Simulation summary

| formula | symmetry | case | observed | theory | remark | result |
|---|---|---|---|---|---|---|
| Sc6PdGa5 | Cmmm | - | - | r²SCAN | - | states at the Fermi level 0.59 per eV per atom |
| BiRhSe | P213 | electrons | - | r2SCAN + SOC | The undoped crystal's own electrons and holes change the coefficient by 10 μV/K or more up to 10¹⁸ per cm³ at 300 K, up to 10²⁰ at 600 K and up to 10²⁰ at 900 K, and the second set's often at heavier doping and lower temperature too. Those values, of which some even have their sign reversed, hang on the gap, and on giving electrons and holes the same relaxation time. r2SCAN usually makes a gap too narrow. HSE06 gives these bands a gap of 0.54 eV | highest power factor over relaxation time (300 K) 23 ×10¹⁰ W/(m K² s); highest power factor over relaxation time (600 K) 61 ×10¹⁰ W/(m K² s); highest power factor over relaxation time (900 K) 91 ×10¹⁰ W/(m K² s) |
| Bi$_2$MgTe$_4$ | R-3m | shear strain of +3.6% between the [0001] and [1-100] directions | - | r2SCAN+D3(BJ) | - | lowest optical phonon at the zone centre (negative if imaginary) 26.16 cm⁻¹ |
| AlNaSe$_4$Zn$_2$ | I-42m | - | - | r2SCAN + SOC | - | valence split off energy 0.37 eV; valence spin splitting 4 meV; valence spin splitting coefficient α 0.14 eV Å; conduction spin splitting 0.00 meV |
| RuCuAl4 | C2/m | - | - | HSE12s | - | volume 14 Å³/atom |
| Be$_2$K$_2$O$_3$ | P2$_1$/c | - | - | r²SCAN | - | distance to the next valence band 0.15 eV |
| bismuth iodide | P-31m | - | BiI3 (R-3): static permittivity = 54 (in the basal plane) | r2SCAN and r2SCAN+rVV10 | - | static dielectric constant 13 |
| ErI$_6$Tl$_3$ | C2 | - | - | r2SCAN+rVV10 | 4f levels left out | energy above hull 32 meV/atom; density 5.83 g/cm³; formation energy with spin-orbit coupling -0.993 eV/atom |
| orthorhombic BaF2 | Pnma | at 300 K | - | r²SCAN | - | cubic forces at classical thermal displacements percent of harmonic 22; four phonon percent of heat carrying phonons scattering 14; tunnelling percent of conductivity 16 |
| La$_4$RhSn | C2/c | - | - | r²SCAN | - | states at Fermi level with spin-orbit coupling 0.80 per eV per atom |
| a-Ta$_{0.8}$Zr$_{0.2}$O$_{2.4}$ deposited on InAs | - | - | - | r2SCAN with hybrid band edges | a learned potential made the glass; this method failed its lab check | electron barrier 2.699 eV; hole barrier 2.628 eV |
| GdO$_7$SbScY | Imma | - | - | r²SCAN | - | magnetic moment 0.0 μB/atom |
| GaLi$_5$S$_4$ | P3$_1$21 | (0001) surface, same facet, different termination | - | r²SCAN | - | surface energy 0.3 J/m2 |
| AsO$_6$Pd$_2$ | P4$_2$/mnm | - | - | r²SCAN | - | electrons per atom (filled shells, Pd 4d) 8.0; band centre from the Fermi level (filled shells, Pd 4d) -4.30 eV; electrons per atom (filled shells, As 4s) 0.8; band centre from the Fermi level (filled shells, As 4s) -10.74 eV; electrons per atom (filled shells, As 4p) 1.2; band centre from the Fermi level (filled shells, As 4p) -7.10 eV |
| AgPb$_{11}$Sn$_4$Te$_{16}$ | I4/mmm | - | - | GGA-PBEsol | - | magnetic moment 0.0 μB/atom |
| Cu3PS4 | Pmn21 | Sn substituting for Cu (site 1 of 2), 1 in 12 | - | GGA-PBEsol | - | substitution energy 1.8 eV |